Compound	Space group	System	measured	Theory	Remark	Result
AlRhNiZn	Imm2	-	-	PBEsol+DMFT	-	electronic specific heat coefficient Cel/T 5.384 mJ/(mol K²)
TiVN2	P4/mmm	-	-	r2SCAN	-	V(300 K) 9.37 Å^3/atom; ρ(300 K) 5.62 g cm⁻³; static-lattice bulk modulus 281 GPa; bulk modulus B at 0 K 274 GPa; bulk modulus B at room temperature 271 GPa; Cp at room temperature 76.0 J/(mol K)
tetragonal W3NiRh4	No. 139	-	-	r2SCAN	-	E_above_hull 63 meV/atom; E_coh per atom 6.44 eV per atom; total density of states (TDOS) at EF 0.65 per eV per atom; unrenormalized Sommerfeld coefficient γ0 12.16 mJ/(mol K²); ρ_calc 15.14 g cm⁻³; formation energy per atom including spin-orbit coupling -0.142 eV per atom
monoclinic HfO2	-	-	heat capacity = 60.3 J/(mol K) (298.15 K, evaluated compilation)	r²SCAN, quasi-harmonic to first order, at constant pressure, with the electrons' part, if any	-	constant-pressure heat capacity Cp at room temperature computed with the r2SCAN functional 57.0 J/(mol K)
tetragonal Nb3ZnIn2	No. 123	-	-	PBEsol+DMFT	-	electronic specific heat coefficient Cel/T 7.260 mJ/(mol K²)
Sr3CaSe4	Cmmm	-	-	r²SCAN+rVV10	-	vibrational entropy S_vib at T = 50 K 36.0 J/(mol K); vibrational entropy S_vib at T = 100 K 116.8 J/(mol K); vibrational entropy S_vib at T = 200 K 234.4 J/(mol K); vibrational entropy S_vib at T = 298 K 310.4 J/(mol K); vibrational entropy S_vib at T = 600 K 447.2 J/(mol K); vibrational entropy S_vib at T = 1000 K 548.8 J/(mol K)
Hf2NiPd3Al2	P3m1	-	-	r2SCAN	-	E_above_hull 18 meV/atom; E_coh per atom 5.39 eV per atom; total density of states (TDOS) at EF 0.57 per eV per atom; unrenormalized Sommerfeld coefficient γ0 10.80 mJ/(mol K²); ρ_calc 10.11 g cm⁻³; formation energy per atom including spin-orbit coupling -0.780 eV per atom
Sc2MoB6	P6/mmm	-	-	PET-OMAD-S (machine-learned potential)	-	frequency of the lowest Γ-point optical mode (negative values denote imaginary frequencies) 245.6 cm-1; coefficient of linear expansion at room temperature averaged over the three principal axes 7.344 10⁻⁶/K; Grüneisen constant γ at room temperature 1.606; heat capacity at room temperature under constant pressure 144.18 J/(mol K); entropy at 298.15 K 102.69 J/(mol K)
trigonal Ta2VSnSe8	No. 156	-2% uniaxial strain along [11-20]	-	PBEsol+DMFT	-	electronic specific heat coefficient Cel/T 24.85 mJ/(mol K²)
tetragonal La2Pd2Sb	No. 127	-	-	r2SCAN	-	E_above_hull 78 meV/atom; E_coh per atom 4.77 eV per atom; total density of states (TDOS) at EF 0.67 per eV per atom; unrenormalized Sommerfeld coefficient γ0 7.85 mJ/(mol K²); ρ_calc 8.22 g cm⁻³; formation energy per atom including spin-orbit coupling -1.051 eV per atom
monoclinic Ba6MgIn3	No. 11	-	-	r2SCAN	-	E_above_hull 68 meV/atom; E_coh per atom 2.46 eV per atom; total density of states (TDOS) at EF 0.75 per eV per atom; unrenormalized Sommerfeld coefficient γ0 17.6 mJ/(mol K²); ρ_calc 4.69 g cm⁻³
hexagonal Y10PtAl3	No. 194	-	-	r2SCAN	-	E_above_hull 2 meV/atom; E_coh per atom 4.55 eV per atom; total density of states (TDOS) at EF 0.74 per eV per atom; unrenormalized Sommerfeld coefficient γ0 24.4 mJ/(mol K²); ρ_calc 4.93 g cm⁻³; formation energy per atom including spin-orbit coupling -0.433 eV per atom
rhombohedral KTiS2	No. 160	-	-	r2SCAN	-	E_above_hull 48 meV/atom; E_coh per atom 4.44 eV per atom; total density of states (TDOS) at EF 0.29 per eV per atom; unrenormalized Sommerfeld coefficient γ0 2.72 mJ/(mol K²); ρ_calc 2.98 g cm⁻³
MoPt3	P4/mmm	-	-	PBEsol+DMFT	-	electronic specific heat coefficient Cel/T 8.024 mJ/(mol K²)
monoclinic Na5NpO6	No. 12	-	-	r2SCAN	-	constant-volume heat capacity at 50 K 37 J/(mol K); constant-volume heat capacity at 100 K 113 J/(mol K); constant-volume heat capacity at 200 K 209 J/(mol K); constant-volume heat capacity at 298 K 250 J/(mol K); constant-volume heat capacity at 600 K 284 J/(mol K); constant-volume heat capacity at 1000 K 294 J/(mol K)
Ba5AuI5	C2/m	-	-	r²SCAN+rVV10	-	vibrational entropy S_vib at T = 50 K 168 J/(mol K); vibrational entropy S_vib at T = 100 K 328 J/(mol K); vibrational entropy S_vib at T = 200 K 509 J/(mol K); vibrational entropy S_vib at T = 298 K 617 J/(mol K); vibrational entropy S_vib at T = 600 K 807 J/(mol K); vibrational entropy S_vib at T = 1000 K 947 J/(mol K)
tetragonal MgZrPt2Bi2	No. 122	-	-	r2SCAN	-	E_above_hull 0.0 meV/atom; E_coh per atom 4.65 eV per atom; total density of states (TDOS) at EF 0.03 per eV per atom; unrenormalized Sommerfeld coefficient γ0 0.36 mJ/(mol K²); ρ_calc 11.2 g cm⁻³; formation energy per atom including spin-orbit coupling -0.699 eV per atom
MnCo2Zn	P4/mmm	-	-	r2SCAN	-	E_above_hull 138 meV/atom; E_coh per atom 3.53 eV per atom; total density of states (TDOS) at EF 1.05 per eV per atom; unrenormalized Sommerfeld coefficient γ0 9.88 mJ/(mol K²); ρ_calc 8.54 g cm⁻³
hexagonal Sc3Hf3MnTeSe	No. 174	-	-	PBEsol+DMFT	-	electronic specific heat coefficient Cel/T 32.103 mJ/(mol K²)
Hg4TeSe2S	I-42m	-	-	r²SCAN, harmonic, at constant volume	-	Cv (r2SCAN, harmonic, T = 298 K) 193.6 J/(mol K)
Mn5S8	C2/m	-	-	r2SCAN	-	E_above_hull 36 meV/atom; E_coh per atom 3.91 eV per atom; total density of states (TDOS) at EF 0.36 per eV per atom; unrenormalized Sommerfeld coefficient γ0 11.2 mJ/(mol K²); ρ_calc 3.70 g cm⁻³
germanium-arsenic-tellurium-selenium glass (26 at.% Ge, 28 at.% As, 18 at.% Te and 28 at.% Se)	-	-	-	r²SCAN+rVV10	a learned potential made the glass	phonon entropy at room temperature 4.93 k_B per atom; zero-point vibrational energy (ZPVE) 26.2 meV/atom
rhombohedral In3Zr3TiSe8	No. 166	-	-	r²SCAN+rVV10	-	E_above_hull 68 meV/atom; E_coh per atom 4.64 eV per atom; total density of states (TDOS) at EF 0.39 per eV per atom; unrenormalized Sommerfeld coefficient γ0 13.8 mJ/(mol K²); ρ_calc 5.67 g cm⁻³
hexagonal PtMo2Se2Te4	No. 187	-	-	PBEsol+DMFT	-	electronic specific heat coefficient Cel/T 8.784 mJ/(mol K²)